According to r2SCAN+rVV10 with HSE06 band edges, a WSi2N4/MoTeS van der Waals heterostructure has a conduction band step from MoTeS to WSi2N4 of 1.82 eV. According to HSE06+D3, C20Br14N4 in P-1 (at a pressure of 3 GPa) has a theoretical direct gap E_g,dir of 1.940 eV. According to r2SCAN meta-GGA, La2Au4Ga3Sb in P-4m2 has an ε_2 at 3 eV excluding the intraband (Drude) term of 11 and an ε_2 at 5 eV excluding the intraband (Drude) term of 7.7. At the HSE06 hybrid DFT level, CuSbS2 (copper antimony disulphide) in Pnma shows an E_form of -0.29 eV/atom. As measured, it has a formation enthalpy of -127 kJ/mol (at 298 K, by electromotive force measurements). According to r2SCAN + SOC, CaZn7O8 in P3m1 has an undoped electrical conductivity over relaxation time along the a axis at 900 K of 0.00077 ×10¹⁸ per Ω m s and an undoped conductivity σ along lattice vector c divided by scattering time τ at 900 K of 0.00073 ×10¹⁸ per Ω m s. According to r2SCAN+rVV10 shifted to the HSE06 gap, Cu3(TeO3)2Cl2 in C2/m has a static index of refraction (electronic only) of 2.04, an ε_∞ of 4.15, an index of refraction at 589 nm of 2.12, a static electronic birefringence of 0.283, a birefringence at 589 nm of 0.350 and a ν_d of 15. At the r2SCAN+rVV10 level, trigonal Sb2Te(0001) deposited on rhombohedral CdCN2(01-12) (remark: this method failed a lab check: work of separation) shows an interfacial work of separation of 0.34 J/m^2. At the r2SCAN meta-GGA level, Ta4InC3 in P6_3/mmc shows a ρλ along the worst axis of 34.5 ×10⁻¹⁶ Ω m². According to r2SCAN with HSE06 band edges, the interface between WRh3 and SiGe(110) (remark: this method failed its lab check) has an electron injection barrier of 0.63 eV and a hole injection barrier of 0.40 eV. According to r2SCAN meta-GGA, the (001) surface of zavaritskite (BiOF) in P4/nmm (ending in F over Bi, from the bulk band edges) has a VBM depth below vacuum of 6.87 eV. At the revTPSS level, rock-salt LaP in Fm-3m shows a theoretical energy gap of 0.00 eV. At the r2SCAN meta-GGA level, Ba6Pd2Ag in P-31m shows an unscreened Drude plasma energy of 2.15 eV, an unscreened plasma energy (minimum over polarisation directions) of 2.05 eV, a ħω of the lowest plasmon of 5.35 eV, a plasmonic quality factor −ε_1/ε_2 at 633 nm of 0.77, a solar absorptance at zero transmittance of 49 % and a luminous transmittance of a 10 nm thick film of 57 %. According to r2SCAN+rVV10, CsPaSb2 in R-3m has an energy above the convex hull of 32 meV/atom, an atomization energy per atom of 3.91 eV/atom, a density of 6.41 g cm⁻³ and a heat of formation with spin-orbit effects included of -0.636 eV/atom. At the r2SCAN meta-GGA level, the (110) surface plane of Ba5Al6O14 in Cmc2_1 shows a surface energy of 0.91 J/m^2. According to r2SCAN meta-GGA, YZr2Nb in P4/mmm has an average QTAIM charge of Y of 1.01 e, an average QTAIM charge of Zr of 0.01 e and an average QTAIM charge of Nb of -1.04 e. According to r2SCAN meta-GGA, GeB2ZrS3O3 in P1 has a lowest optical-branch frequency at the BZ center (negative for an imaginary mode) of 63.16 cm-1, a mean high-frequency relative permittivity of 4.996 and an orientationally averaged refractive index in the long-wavelength limit of 2.235. At the PET-OMAD-S+D3(BJ) (machine-learned potential) level, Al substituting for Pt (site 3 of 4) in SnPt4S7Se3 in P3m1 (1 in 12) (remark: doubtful: it relaxed to a cell whose proportions differ from the given one's by over 8%) shows an energy of substitution of -1.13 eV. According to r2SCAN+rVV10 shifted to the HSE06 gap, NaYPaS4 in Imma has a refractive index along the a axis at 589 nm of 2.06, a refractive index n_b at 589 nm of 2.39 and a refractive index n in the crystallographic c direction at λ = 589 nm of 2.28. According to DD-r2SCANH, SmAlO3 in Pnma (remark: 4f levels left out) has a theoretical energy gap of 7.28 eV. According to r2SCAN+U, ZnNiSi2O6 in C2/c has a shear modulus G of 63.0 GPa, a Young's modulus (Y) of 158 GPa, a Poisson's ratio of 0.26, a density of 4.26 g cm⁻³, a bulk modulus of elasticity of 97.1 GPa and a universal anisotropy of 0.89. At the r2SCAN meta-GGA level, K3NaSi4 in P21/c shows an electron m* (∥ b) of 0.54 m_0, an electron eff. mass (2° off the (100) normal) of 0.78 m_0 and an effective mass of electrons at an angle of 2° to the crystallographic c axis of 2.0 m_0. At the r2SCAN meta-GGA level, Ca2Fe2O5 (dicalcium ferrite) in Pbam shows an AFM–PM transition temperature T_N of 812 K, a magnetic transition temperature from mean-field theory (MFT) of 1190 K, a Weiss temperature of -1130 K, a magnon bandwidth W of 136 meV and a spin-wave velocity v_sw (maximum) of 46 km s⁻¹. In experiments on Ca2Fe2O5 (Pnma), the Curie-Weiss temperature is -615 K. In experiments on Ca2Fe2O5 (orthorhombic, Pnma), the Néel temperature is 730 K. According to r2SCAN meta-GGA, La2CuAu in Amm2 has a B_0 of 60 GPa. At the r2SCAN+rVV10 level, F-43m BN(110) on Ia-3 Gd2O3(110) shows an interfacial work of separation of 1.89 J/m^2, a shortest nearest-neighbour distance across the interface of 1.46 angstrom and an interface dipole potential of 3.17 eV.